Calculated properties

Ca2Ir4ZnP3 (space group P-4m2) was studied in r²SCAN, where its electric field gradient Vzz at Ca equals 1.34 ×10²¹ V/m², its η of the EFG at Ca equals 0.12, its Ca quadrupolar coupling constant CQ (absolute value) equals 1.32 MHz, its highest ν_NQR(Ca) equals 0.282 MHz, its electric field gradient Vzz at Zn equals -0.13 ×10²¹ V/m² and its η of the EFG at Zn equals 0.00.
Within r2SCAN+rVV10, ordered Ca3Sb1.5P0.5 (space group P21/c) is found to have a second-order elastic constant C11 of 59.3 GPa, a second-order elastic constant C12 of 31.7 GPa, a second-order elastic constant C13 of 21.2 GPa, a second-order elastic constant C22 of 77.1 GPa, a second-order elastic constant C23 of 25.4 GPa and a second-order elastic constant C33 of 50.1 GPa.
Within HSE06, RbSi2N2I3 (space group Pmmn) (on the lattice of RbC2N2I3) is found to have a computed band gap of 0.0 eV.
Within r²SCAN, Cd3PbS3Se (space group P4/mmm) (on the lattice of Cd3HgS3Se) is found to have an average nearest-neighbor distance ⟨dNN⟩ of 2.754 Å and a mean distance between the lead site and the 6 closest atoms of 2.771 Å.
YNiPt (space group P-62m) was studied in r²SCAN, where its DOS at the Fermi level (SOC included) equals 0.51 per eV per atom and its cohesion energy calculated with SO coupling equals 5.39 eV atom⁻¹.
Ce3Pb4Sn3 (space group Cmmm) was studied in r²SCAN, where its number of electrons in occupied 5d states per Ce atom equals 2.2, its Ce 5d-band center vs. EF (occupied states) equals -2.26 eV, its number of electrons in occupied 4f states per Ce atom equals 1.2, its Ce 4f-band center vs. EF (occupied states) equals -0.40 eV, its number of electrons in occupied 6s states per Pb atom equals 1.6 and its Pb 6s-band center vs. EF (occupied states) equals -8.47 eV.
melt-quenched amorphous Hf0.57Si0.43O1.66N0.23 was studied in r2SCAN+rVV10 (remark: a learned potential made the glass; this method failed its lab check; its conductivities tend to be low), where its Allen-Feldman thermal conductivity at 100 K equals 0.327 W m⁻¹ K⁻¹, its Allen-Feldman thermal conductivity at 150 K equals 0.450 W m⁻¹ K⁻¹, its Allen-Feldman thermal conductivity at 200 K equals 0.544 W m⁻¹ K⁻¹, its Allen-Feldman thermal conductivity at 250 K equals 0.614 W m⁻¹ K⁻¹, its Allen-Feldman thermal conductivity at 400 K equals 0.739 W m⁻¹ K⁻¹ and its Allen-Feldman thermal conductivity at 500 K equals 0.782 W m⁻¹ K⁻¹.
HfTe4(101) surface (space group P4/mcc) (Te termination above Te and Hf) was studied in r2SCAN+rVV10, where its surface energy per unit area equals 0.5 J/m².
Zn on Te's site in Mg2ZnTe3 (space group Cc) (site 4a at 0.38 0.08 0.14) was studied in r2SCAN+rVV10 with HSE06 band edges, where its no-phonon line energy for electron trapping by the defect in charge state +1 equals 1.69 eV, its Franck–Condon relaxation energy on electron trapping by the +1 charge state equals 0.72 eV, its average phonon energy ⟨ħω⟩ for electron trapping at a defect of charge +1 equals 14 meV, its HR factor S, lower limit (e⁻ capture, charge state +1) equals 50.9, its classical barrier for nonradiative electron capture in the +1 charge state equals 0.33 eV and its peak emission energy Eem for electron capture at charge +1 (if radiative) equals 0.97 eV.
Ni7CuN2 (space group P4/mmm) was studied in PBEsol+DMFT, where its maximum PM-phase persistent d-shell moment equals 0.767 μ_B and its highest instantaneous on-site magnetic moment of the d electrons equals 1.078 μ_B.
ordered Cs0.5Na0.5HgBr3 (space group R-3) was studied in r2SCAN+rVV10, where its Na quadrupolar coupling constant CQ (absolute value) equals 0.118 MHz, its highest ν_NQR(Na) equals 0.059 MHz, its electric field gradient Vzz at Br equals -16.7 ×10²¹ V/m², its η of the EFG at Br equals 0.32, its Br quadrupolar coupling constant CQ (absolute value) equals 125 MHz and its highest ν_NQR(Br) equals 63.5 MHz.
Mg3NiO4 (space group Cmcm) was studied in r2SCAN+U, where its ρ equals 3.71 g/cm3 and its decomposition energy (negative if stable) equals 107 meV per atom.
Within r²SCAN, Zr4Cr4Si7(100) surface (space group I4/mmm) (Si termination above 2 Zr) is found to have a WF of 4.3 eV.
Holes in Bi2ZnO4 (space group C2/m) was studied in r2SCAN+SOC, where its S (600 K, doping 1e+18 cm⁻³) equals 644 μV/K, its S (600 K, doping 1e+19 cm⁻³) equals 446 μV/K, its S (600 K, doping 1e+20 cm⁻³) equals 256 μV/K and its S (600 K, doping 1e+21 cm⁻³) equals 116 μV/K.
Within r²SCAN, NiCuAl (space group P3m1) is found to have a shear modulus G of 51 GPa and a Young's modulus E of 138 GPa.
Within r2SCAN+rVV10, Sr2LaN2 (space group R-3m) is found to have an interlayer sliding barrier of 0.58 meV/Å² and a sliding energy barrier (higher value if there are two interlayer gaps) of 0.58 meV/Å².
SrCdSi2P4 (space group I-4) was studied in r2SCANh, where its E_f equals -0.5 eV atom⁻¹.
V_H in C2H4K2N2O5 (space group P21/c) was studied in HSE06, where its (+1/0) CTL above the VBM equals 0.40 eV, its donor ionization energy (+1/0) equals 4.10 eV, its acceptor ionization energy (0/−1) equals 2.46 eV and its (0/−1) CTL below the CBM equals 2.04 eV.
CoAlO3 (space group R3c) (temperature: 300) was studied in r²SCAN, where its lattice thermal conductivity κL in the c direction at 300 K from the phonon BTE with the r2SCAN functional equals 68.46 W m⁻¹ K⁻¹.
PaZrMoO6 (space group P-31c) was studied in r2SCAN+U, where its number of electrons in occupied 4d states per Mo atom equals 4.0, its VBM-referenced center of mass of the occupied Mo 4d partial DOS equals -2.33 eV, its number of electrons in occupied 2p states per O atom equals 4.8 and its VBM-referenced center of mass of the occupied O 2p partial DOS equals -3.06 eV.
Within r²SCAN, Sc6Co2Pd (space group Immm) is found to have a DOS at the Fermi level of 0.90 per eV per atom.
Within r2SCAN+U, the (001) surface of SrAg2MnV2O8 (space group C2/c) (ending in half a plane of SrO2 over V, O, AgO, O, Mn, O, AgO, O, V, SrO2 and V) is found to have a computed surface band gap of 1.80 eV.
Zr6CuBi2 (space group P-62m) was studied in Eliashberg theory (on r2SCAN's linear response, with PBEsol's spin-orbit correction), where its Sommerfeld coefficient γ (r2SCAN, SOC-corrected where applicable) equals 22.03 mJ/(mol K²), its anisotropic Eliashberg Tc with the r2SCAN functional (incl. SOC correction, if any) equals 0.1 K, its electron-phonon interaction constant λ equals 0.36, its isotropic Eliashberg Tc equals 0.0 K, its r2SCAN λ⟨ω²⟩ with spin-orbit correction where applied equals 108 meV² and its Allen-Dynes logarithmic average frequency ωln (r2SCAN, any SOC correction included) equals 15.0 meV.
NiSc2N2 (space group I4/mmm) was studied in r²SCAN, where its bulk elastic modulus equals 188 GPa.
Within r²SCAN, GdRuB2 (space group Pnma) is found to have a number of electrons in occupied 2p states per B atom of 2.4 and a B 2p-band center vs. EF (occupied states) of -3.83 eV.
Within MACE-MPA-0 (machine-learned potential), PbGe14Si (space group P3m1) is found to have a mean atomic volume of 24 Å³ per atom.
MgCuIn4 (space group I4/mcm) was studied in r²SCAN, where its CIE 1976 lightness equals 93, its colour parameter a* equals 0.00, its b* equals 0.00 and its metric chroma C*ab equals 0.00.
Within PBEsol+D3(BJ), Sb2Se2Te (space group R-3m) (+4.5% shear strain between [11-20] and [0001]) is found to have a lowest zone-center optical phonon frequency (negative if imaginary) of 56.09 cm^-1.
FeAsSe (space group P21/c) was studied in r2SCAN+SOC (remark: The undoped crystal's own electrons and holes change the coefficient by 10 μV/K or more up to 10¹⁹ per cm³ at 600 K and up to 10²⁰ at 900 K, and the second set's often at heavier doping and lower temperature too. Those values, of which some even have their sign reversed, hang on the gap, and on giving electrons and holes the same relaxation time. r2SCAN usually makes a gap too narrow), where its undoped electrical conductivity over relaxation time at 300 K equals 6.5e-05 ×10¹⁸ per Ω m s, its undoped electrical conductivity over relaxation time at 600 K equals 0.043 ×10¹⁸ per Ω m s and its undoped electrical conductivity over relaxation time at 900 K equals 0.48 ×10¹⁸ per Ω m s.
Within r2SCAN+rVV10, InAsTe3 (space group P21/m) is found to have a nearest-neighbour As–Te distance of 2.70 Å and a nearest-neighbour In–Te distance of 2.94 Å.
Within r²SCAN, the Ge 3d core level of CrGe (space group P213) (reference: germanium, in space group 227) is found to have a core-level binding energy referenced to the Fermi level of 28.83 eV, a XPS binding energy shift of -0.53 eV, a core-level shift in the initial-state approximation of -0.16 eV and a screening contribution to the core-level shift of -0.38 eV.
Within HSE06, CaSiN2 (space group Pna21) is found to have a computed band gap of 4.8 eV. In the lab, CaSiN2 (Pbca) shows an optical gap of 4.5 eV (at an unstated temperature, by diffuse reflectance).